Computed values

r²SCAN predicts that troilite (FeS) [No. 190] has an incompressibility of 85 GPa. As measured, it has a bulk modulus of 73 GPa (300 K, compression data).

r2SCAN+rVV10 gives Ag2BeSiSe4 [No. 82] an incompressibility of 64 GPa.

r²SCAN predicts that LaRhSi [No. 198] has an incompressibility of 106 GPa.

r²SCAN gives LaRhGeN [P4/nmm] an incompressibility of 143 GPa.

PBEsol predicts that D022 TaNi3 has an incompressibility of 247 GPa.

MACE-MPA-0 (machine-learned potential) gives HfTi2Cr2N5 [No. 160] (R3m ordering, 30% unlike pairs) (remark: not the ground state) an incompressibility of 234 GPa.

r²SCAN gives Y2IrSi3 [Fmmm] an incompressibility of 118 GPa.

MACE-MPA-0+D3(BJ) (machine-learned potential) gives Lu2CCl2 [P-3m1] (on the lattice of Sc2CCl2) an incompressibility of 74 GPa.

r²SCAN gives NdCo2Si2 [No. 139] an incompressibility of 141 GPa.

r²SCAN predicts that Tl2BaMo2O8 [R-3m] has an incompressibility of 42 GPa.

r²SCAN gives orthorhombic SrCuO2 an incompressibility of 101 GPa.

r²SCAN gives YInN2 [No. 166] an incompressibility of 175 GPa.